DFT results

Experiment gives Sr2NiWO6 (I4/m) a Néel temperature of 54 K (bulk form) and a Curie-Weiss temperature of -175 K.
Task: estimate the r²SCAN+U result for cubic Sr2NiWO6 in Fm-3m.
Answer: Neel temperature 41 K, mean field temperature 56 K, Curie Weiss temperature -61 K, magnon bandwidth 15 meV and fastest magnon speed 10 km/s